Values from experiment

## HgIn2Te4 (defect chalcopyrite (uncertain), I-4, 14 atoms per cell, 298 K)
Lab-measured results
volume of the conventional unit cell: 473.4 Å³

## WB (tetragonal, I41/amd, Z = 8)
Lab-measured results
volume of the conventional unit cell: 163.4 Å³

## Cd3Sc2Ge3O12 (garnet, Ia-3d, 160 atoms per cell, single crystal, X-ray diffraction)
Lab-measured results
volume of the conventional unit cell: 1934 Å³

## Os (P63/mmc, 2 atoms per cell, diffraction)
Lab-measured results
volume of the conventional unit cell: 27.96 Å³

## Li3NbO4 (I23, Z = 8, diffraction)
Lab-measured results
volume of the conventional unit cell: 598.9 Å³

## Hg2IN (P63/mmc, 16 atoms per cell, diffraction)
Lab-measured results
volume of the conventional unit cell: 449.1 Å³

## NaZn13 (face-centred cubic, Fm-3c, 112 atoms per cell)
Lab-measured results
volume of the conventional unit cell: 1854 Å³

## MoN (Bh (WC type), P-6m2, 2 atoms per cell)
Lab-measured results
volume of the conventional unit cell: 19.83 Å³

## La3IrBr3 (I4132, Z = 8, 293 K, diffraction)
Lab-measured results
volume of the conventional unit cell: 1804 Å³

## LiI (NaCl structure, Fm-3m, 8 atoms per cell, 298 K)
Lab-measured results
volume of the conventional unit cell: 217.3 Å³

## CuH2Pb2Cl3O2 (I41/acd, Z = 16, 293 K, diffraction)
Lab-measured results
volume of the conventional unit cell: 2907 Å³

## LiH7C4O2 (P21/c, Z = 4, 100 K, diffraction)
Lab-measured results
volume of the conventional unit cell: 512.5 Å³

## PbTiO3 (tetragonal perovskite, P4mm, 5 atoms per cell, 300 K)
Lab-measured results
volume of the conventional unit cell: 63.28 Å³

## Al2Pt (Fm-3m, 12 atoms per cell, polycrystal, Guinier powder XRD)
Lab-measured results
volume of the conventional unit cell: 208.2 Å³

## MgTiO3 (ilmenite, R-3, hexagonal axes, 30 atoms per cell, powder)
Lab-measured results
volume of the conventional unit cell: 307.1 Å³

## RbTaCu2Se4 (Ama2, 32 atoms per cell, diffraction)
Lab-measured results
volume of the conventional unit cell: 853 Å³